Al₂Ni₃Y [#191]
functional: r²SCAN
energy above the hull (EAH): 0.0 meV atom⁻¹
cohesive energy Ec: 4.82 eV per atom
DOS(EF): 0.49 per eV per atom
bare electronic specific heat coefficient γ: 6.96 mJ/(mol K²)
calculated density: 5.99 g/cm3

Re₂₄Ti₅ [#217]
functional: r²SCAN
energy above the hull (EAH): 0.0 meV atom⁻¹
cohesive energy Ec: 7.31 eV per atom
DOS(EF): 0.87 per eV per atom
bare electronic specific heat coefficient γ: 59.4 mJ/(mol K²)
calculated density: 17.7 g/cm3
E_form (SOC): -0.253 eV per atom
lab value: Sommerfeld coefficient 111.9 mJ/(mol K²) (from the heat capacity, on a polycrystal)

In₄Rh₅Sc [#123]
functional: r²SCAN
energy above the hull (EAH): 40 meV atom⁻¹
cohesive energy Ec: 4.73 eV per atom
DOS(EF): 0.50 per eV per atom
bare electronic specific heat coefficient γ: 11.8 mJ/(mol K²)
calculated density: 10.28 g/cm3

monoclinic CuO [#15]
functional: harmonic phonons (r2SCAN+U, with PBEsol+U's Born charges)
first phononic bandgap edge ratio f_upper/f_lower from r2SCAN+U (1 when there is no gap): 1
zero-point energy (r2SCAN+U): 62.7 meV atom⁻¹
r2SCAN+U vibrational entropy S_vib at 298 K: 40.4 J/(mol K)
phonon heat capacity at 298 K in the harmonic approximation (r2SCAN+U): 39.0 J/(mol K)
lab value: standard entropy 43 J/(mol K) (tenorite, 298 K), heat capacity 42.3 J/(mol K) (tenorite, 298.15 K)

HfIn2Ga [I4/mmm]
functional: r²SCAN
cohesive energy Ec: 3.76 eV per atom
DOS(EF): 0.25 per eV per atom
bare electronic specific heat coefficient γ: 2.40 mJ/(mol K²)
calculated density: 9.79 g/cm3
E_form (SOC): -0.265 eV per atom

In₃MgSr [#119]
functional: r²SCAN
CV at 50 K: 62.0 J/(mol K)
CV at 100 K: 98.5 J/(mol K)
CV at 200 K: 117.0 J/(mol K)
CV at 298 K: 121.0 J/(mol K)
CV at 600 K: 124.0 J/(mol K)
CV at 1000 K: 124.5 J/(mol K)

Ba2H3Br [P-3m1]
functional: r²SCAN
vibrational entropy at 50 K: 30.0 J/(mol K)
vibrational entropy at 100 K: 70.2 J/(mol K)
vibrational entropy at 200 K: 122.4 J/(mol K)
vibrational entropy at 298 K: 160.2 J/(mol K)
vibrational entropy at 600 K: 243.0 J/(mol K)
vibrational entropy at 1000 K: 313.8 J/(mol K)

Cu₄Y₃Si₂ [#12]
functional: r²SCAN
energy above the hull (EAH): 26 meV atom⁻¹
cohesive energy Ec: 4.69 eV per atom
DOS(EF): 0.38 per eV per atom
bare electronic specific heat coefficient γ: 8.01 mJ/(mol K²)
calculated density: 5.77 g/cm3

langasite-type NbAl₃Ca₃Si₂O₁₄
functional: r²SCAN
V(300 K): 12.01 Å³/atom
density at 300 K: 3.45 g/cm3
bulk modulus without zero-point or thermal effects: 111 GPa
bulk modulus at 0 K: 108 GPa
bulk modulus at 300 K: 106 GPa
Cp(300 K): 398 J/(mol K)

Ru₃Ta [#194]
functional: PBEsol+DMFT
electronic specific-heat coefficient γ: 14.284 mJ/(mol K²)

Pd₂Mo [#71]
functional: PBEsol+DMFT
electronic specific-heat coefficient γ: 5.358 mJ/(mol K²)

Pd2CuSn [Pmma]
functional: r²SCAN
energy above the hull (EAH): 73 meV atom⁻¹
cohesive energy Ec: 4.16 eV per atom
DOS(EF): 0.56 per eV per atom
bare electronic specific heat coefficient γ: 5.28 mJ/(mol K²)
calculated density: 10.66 g/cm3
E_form (SOC): -0.319 eV per atom
lab value: Pd2CuSn (cabriite, Pmmm): density 10.73 g/cm³ (X-ray density)

Ca2YHfSb4 [P2/m]
functional: r2SCAN+rVV10
energy above the hull (EAH): 38 meV atom⁻¹
cohesive energy Ec: 4.37 eV per atom
DOS(EF): 0.29 per eV per atom
bare electronic specific heat coefficient γ: 5.44 mJ/(mol K²)
calculated density: 5.94 g/cm3
E_form (SOC): -1.048 eV per atom

ZnAg₂Mg [#225]
functional: r²SCAN
CV at 50 K: 44.0 J/(mol K)
CV at 100 K: 73.2 J/(mol K)
CV at 200 K: 91.2 J/(mol K)
CV at 298 K: 95.6 J/(mol K)
CV at 600 K: 98.8 J/(mol K)
CV at 1000 K: 99.2 J/(mol K)

InIrCoTi [#216]
functional: r²SCAN
energy above the hull (EAH): 3 meV atom⁻¹
cohesive energy Ec: 5.24 eV per atom
DOS(EF): 0.34 per eV per atom
bare electronic specific heat coefficient γ: 3.20 mJ/(mol K²)
calculated density: 11.38 g/cm3
E_form (SOC): -0.497 eV per atom

ZrNiGa [P-62m]
functional: r²SCAN
energy above the hull (EAH): 0.0 meV atom⁻¹
cohesive energy Ec: 5.09 eV per atom
DOS(EF): 0.29 per eV per atom
bare electronic specific heat coefficient γ: 2.04 mJ/(mol K²)
calculated density: 7.82 g/cm3

CuZn₂P₂O₈ [#2]
functional: r²SCAN
CV at 50 K: 32 J/(mol K)
CV at 100 K: 92 J/(mol K)
CV at 200 K: 170 J/(mol K)
CV at 298 K: 218 J/(mol K)
CV at 600 K: 283 J/(mol K)
CV at 1000 K: 308 J/(mol K)

GaZnCe [#194]
functional: r²SCAN
energy above the hull (EAH): 18 meV atom⁻¹
cohesive energy Ec: 3.32 eV per atom
DOS(EF): 0.32 per eV per atom
bare electronic specific heat coefficient γ: 2.25 mJ/(mol K²)
calculated density: 6.88 g/cm3

K₂TlC₂O₆ [#12]
functional: r²SCAN
energy above the hull (EAH): 54 meV atom⁻¹
cohesive energy Ec: 4.84 eV per atom
DOS(EF): 0.09 per eV per atom
bare electronic specific heat coefficient γ: 2.2 mJ/(mol K²)
calculated density: 4.16 g/cm3
E_form (SOC): -1.544 eV per atom

HfV6Ge6 [P6/mmm]
functional: r²SCAN
energy above the hull (EAH): 0.0 meV atom⁻¹
cohesive energy Ec: 4.89 eV per atom
DOS(EF): 0.41 per eV per atom
bare electronic specific heat coefficient γ: 12.5 mJ/(mol K²)
calculated density: 7.92 g/cm3
E_form (SOC): -0.456 eV per atom

Sc₇C₂Cl₁₀ [#12]
functional: r²SCAN
energy above the hull (EAH): 4 meV atom⁻¹
cohesive energy Ec: 5.03 eV per atom
DOS(EF): 0.23 per eV per atom
bare electronic specific heat coefficient γ: 10.3 mJ/(mol K²)
calculated density: 2.97 g/cm3

LaYSc3 [C2/m]
functional: r²SCAN
energy above the hull (EAH): 103 meV atom⁻¹
cohesive energy Ec: 3.92 eV per atom
DOS(EF): 1.45 per eV per atom
bare electronic specific heat coefficient γ: 17.10 mJ/(mol K²)
calculated density: 4.17 g/cm3

Zr4TiN5 [I4/m]
functional: PBEsol+DMFT
electronic specific-heat coefficient γ: 11.32 mJ/(mol K²)

Co₆La₁₂Li [#204]
functional: r2SCAN+DMFT at 600 K with a fixed double counting
magnetic-ion share of the DMFT DOS at the gap edge where that share is smaller (0 if gapless or if a wide band sets the gap): 0.00 %
electronic heat capacity coefficient by DMFT: 58.7 mJ/(mol K²)

In₂SrS₄ [#66]
functional: r2SCAN+rVV10
CV at 50 K: 53.9 J/(mol K)
CV at 100 K: 103.6 J/(mol K)
CV at 200 K: 147.0 J/(mol K)
CV at 298 K: 161.0 J/(mol K)
CV at 600 K: 170.8 J/(mol K)
CV at 1000 K: 173.6 J/(mol K)

Zn₂Pd₄Sr₃ [#12]
functional: r²SCAN
energy above the hull (EAH): 48 meV atom⁻¹
cohesive energy Ec: 3.33 eV per atom
DOS(EF): 0.33 per eV per atom
bare electronic specific heat coefficient γ: 7.11 mJ/(mol K²)
calculated density: 6.64 g/cm3

V₆TeSe [#143]
functional: PBEsol+DMFT
electronic specific-heat coefficient γ: 16.112 mJ/(mol K²)

BaRh2GeAs [I4mm]
functional: r²SCAN
energy above the hull (EAH): 0.0 meV atom⁻¹
cohesive energy Ec: 4.83 eV per atom
DOS(EF): 0.44 per eV per atom
bare electronic specific heat coefficient γ: 5.15 mJ/(mol K²)
calculated density: 7.53 g/cm3

NbGaO₄ [#12]
functional: r²SCAN
V(300 K): 12.54 Å³/atom
density at 300 K: 5.00 g/cm3
bulk modulus without zero-point or thermal effects: 188 GPa
bulk modulus at 0 K: 184 GPa
bulk modulus at 300 K: 182 GPa
Cp(300 K): 112.2 J/(mol K)
lab value: NbGaO4 (C2): volume 12.59 Å³/atom (diffraction)

Fe₄CaBaO₇ [#9]
functional: r2SCAN+U
CV at 50 K: 58 J/(mol K)
CV at 100 K: 130 J/(mol K)
CV at 200 K: 218 J/(mol K)
CV at 298 K: 263 J/(mol K)
CV at 600 K: 306 J/(mol K)
CV at 1000 K: 317 J/(mol K)

MgTiIr2 [Fm-3m]
functional: r²SCAN
min. optical phonon freq. at Γ (imag. as negative): 171.1 cm-1
mean coefficient of linear thermal expansion at T = 300 K: 7.005 ppm/K
macroscopic Grüneisen parameter at 300 K: 1.780
heat capacity at constant pressure (300 K): 90.92 J/(mol K)
entropy (298.15 K): 111.40 J/(mol K)

C15 Cr₂Nb [#227], +1% uniaxial strain along [110]
functional: PBEsol+DMFT
electronic specific-heat coefficient γ: 10.761 mJ/(mol K²)